DFT results

We ran GGA-PBEsol on CrFe4Pt [F-43m, cubic] (remark: doubtful) and found that its lowest Γ-point phonon frequency excluding acoustic modes (imaginary reported as negative) is 137.2 cm^-1.
We ran r²SCAN on the MgP2 (001) surface [P43212, tetragonal] (terminated by Mg over P, from the bulk band edges) and found that its surface IP is 4.77 eV.
We ran r2SCAN+U on FeTi2O2(PO4)2 [P21/c] (at 300 K) and found that its phonon thermal conductivity in the a direction inside one 100 nm grain is 3.0 W/(m K), its κL along b in a single 100 nm grain is 3.0 W/(m K) and its single-grain lattice thermal conductivity κl (c axis, 100 nm grain) is 2.6 W/(m K).
We ran r2SCAN+rVV10 on KYCuS3 [P21/m, monoclinic] and found that its zz component of the K electric-field-gradient tensor in its principal axis system is -1.01 ×10²¹ V/m², its asymmetry parameter η of the K EFG tensor is 0.50, its absolute value of the nuclear quadrupole coupling constant of potassium is 1.47 MHz, its highest-frequency K NQR line is 0.766 MHz, its zz component of the Y electric-field-gradient tensor in its principal axis system is 3.97 ×10²¹ V/m² and its asymmetry parameter η of the Y EFG tensor is 0.25.
We ran r²SCAN on FeCr2SeS3 [Cm, monoclinic] (temperature: 300 K) and found that its κph ∥ a is 2.1 W/(m K), its phonon thermal conductivity along b is 4.0 W/(m K) and its LTC along the c-axis is 3.1 W/(m K).
We ran r2SCAN+rVV10 on BiSbTe2 [P3m1, trigonal] and found that its reflectance (λ = 450 nm) is 65 %, its reflectance (λ = 550 nm) is 64 %, its reflectance (λ = 633 nm) is 63 % and its reflectance (λ = 650 nm) is 62 %.
When HfMoSi [Pnma, orthorhombic] is calculated with r²SCAN, the Hf 5d partial density of states at the Fermi level per eV per Hf atom is 0.41, the Mo 4d partial density of states at the Fermi level per eV per Mo atom is 0.60 and the Si 3p partial density of states at the Fermi level per eV per Si atom is 0.080.
When Co2VGa (Fm-3m) is measured, the volume is 12.08 Å³/atom (diffraction). When Co2VGa [Fm-3m] is calculated with r²SCAN, the volume is 11.7 Å³ per atom.
We ran HSE on gallium on the tin site (5-fold site) in Sr2Rh4Sn3Sb [C222, orthorhombic] (substitution level 1/9) and found that its substitution energy is -0.01 eV.
When Ba4Ta2O9 [P63/m] (at 4 GPa) is calculated with r²SCAN, the relative volume change is -4.317 %.
When KAgHfSeS2 [P21/m, monoclinic] is calculated with r²SCAN, the Bader partial charge averaged over K sites is 0.84 e, the Bader partial charge averaged over Ag sites is 0.20 e, the Bader partial charge averaged over Hf sites is 2.22 e, the Bader partial charge averaged over Se sites is -0.87 e and the Bader partial charge averaged over S sites is -1.19 e.
We ran r²SCAN on Ni5AuZn6 [Cmmm, orthorhombic] and found that its bulk modulus is 163 GPa.
When TiAlO3 [R-3, rhombohedral] ((0001) in-plane biaxial strain of +1%) is calculated with GGA-PBEsol, the volume is 9.6 Å³ per atom.
When Y3PdZn3 [Imm2, orthorhombic] is calculated with r²SCAN, the elastic constant C11 is 77.8 GPa, the elastic constant C12 is 52.3 GPa, the elastic constant C13 is 57.2 GPa, the elastic constant C22 is 111 GPa, the elastic constant C23 is 61.2 GPa and the elastic constant C33 is 113 GPa.
We ran HSE on TiNiSi2 [P4/nmm, tetragonal] and found that its lowest Γ-point phonon frequency excluding acoustic modes (imaginary reported as negative) is 153.3 cm^-1.
We ran TM on the neutral selenium vacancy (site 2 of 3) in Ta2PdSe6 [C2/m, monoclinic] (27-atom simulation cell) and found that its electronic DOS in a window of about ±0.4 eV centered on the Fermi energy is 0.228 states/eV per atom.
We ran r²SCAN on NaLaMgTeO6 [P21/m] and found that its NN Te–O separation is 1.86 Å, its NN Mg–O separation is 1.98 Å, its NN Na–O separation is 2.41 Å and its NN La–O separation is 2.44 Å.
When HfZrSe2Te2 [Cm, monoclinic] ((100) in-plane biaxial strain of +1.5%) is calculated with r2SCAN+D3(BJ), the lattice parameter a is 14.58 Å, the b-axis length is 3.933 Å, the cell parameter along the c axis is 6.810 Å, the ρ_calc is 6.566 g/cm^3, the average nearest-neighbor distance is 2.751 Å and the d_min(Zr–first shell) is 2.697 Å.
We ran r2SCAN+U on copper(II) niobate [P222, orthorhombic] and found that its G-modulus is 73 GPa and its Young's modulus E is 191 GPa.
When La2CuIn8 [P4/mmm, tetragonal] is calculated with r²SCAN, the In 5s PDOS per atom integrated over occupied states is 1.2, the indium 5s band centre (filled states only, Fermi level at zero) is -5.32 eV, the In 5p PDOS per atom integrated over occupied states is 1.9 and the indium 5p band centre (filled states only, Fermi level at zero) is -2.84 eV.
We ran r²SCAN on the Zr3C2 (11-20) surface [R-3m, rhombohedral] (thickness t = 6.6 Å) and found that its electronic DOS in a window of about ±0.2 eV centered on the Fermi energy is 0.756 states/eV per atom.
We ran r²SCAN on NiAu2 [Cmmm, orthorhombic] and found that its cell parameter along the c axis is 3.674 Å, its ρ_calc is 16.42 g/cm^3 and its average nearest-neighbor distance is 2.683 Å.
We ran HSE on the (110) surface of Ru4Ni [Immm] (8.6 Å film) and found that its calculated electronic band gap is 0.00 eV.
When trilead tetraoxide [Pbam, orthorhombic] is calculated with HSE06, with r2SCAN's spin-orbit correction, the calculated bandgap of the photodiode absorber is 1.82 eV.
We ran r²SCAN on Ba2VO2F5 [P-1, triclinic] and found that its elastic constant C11 is 55.0 GPa, its elastic constant C12 is 31.4 GPa, its elastic constant C13 is 50.2 GPa, its elastic constant C22 is 87.1 GPa, its elastic constant C23 is 35.1 GPa and its elastic constant C33 is 96.9 GPa.
When Sr3Mg2Ag2Bi4 [P-3m1, trigonal] ((0001) in-plane biaxial strain of -2.4%) is calculated with GGA-PBEsol, the volume is 29.3 Å³ per atom.
We ran r²SCAN on Li3Ce3InS8 [R-3m] and found that its calculated electronic band gap is 0.00 eV.
When LaCu2Ga [P63/mmc] is calculated with SevenNet-0 (machine-learned potential) (remark: doubtful: it relaxed to a cell whose proportions differ from the given one's by over 8%; without LO-TO splitting), the highest optical phonon frequency at Γ is 177 cm^-1.
We ran LDA on Li3BrI2 [Imm2] and found that its volume is 28.1 Å³ per atom.
When Y3RhPt2ZnIn2 [Amm2] is calculated with r²SCAN, the unscreened free-electron (Drude) plasma energy is 3.74 eV, the lowest bare plasma energy over all polarisations is 3.16 eV, the ħω of the lowest plasmon is 13.15 eV, the −ε1/ε2 at 633 nm is 0.05, the percentage of solar radiation absorbed by an opaque slab is 42 % and the visible light transmission (VLT) through a 10 nm film is 33 %.
When indium orthotantalate [Pbcn, orthorhombic] is calculated with r²SCAN, the O 2p PDOS per atom integrated over occupied states is 4.9 and the occupied O 2p band centre relative to the VBM is -2.31 eV.
When bismuth pyrotitanate [Ima2, orthorhombic] is calculated with r²SCAN, the formation enthalpy is -2.42 eV atom⁻¹.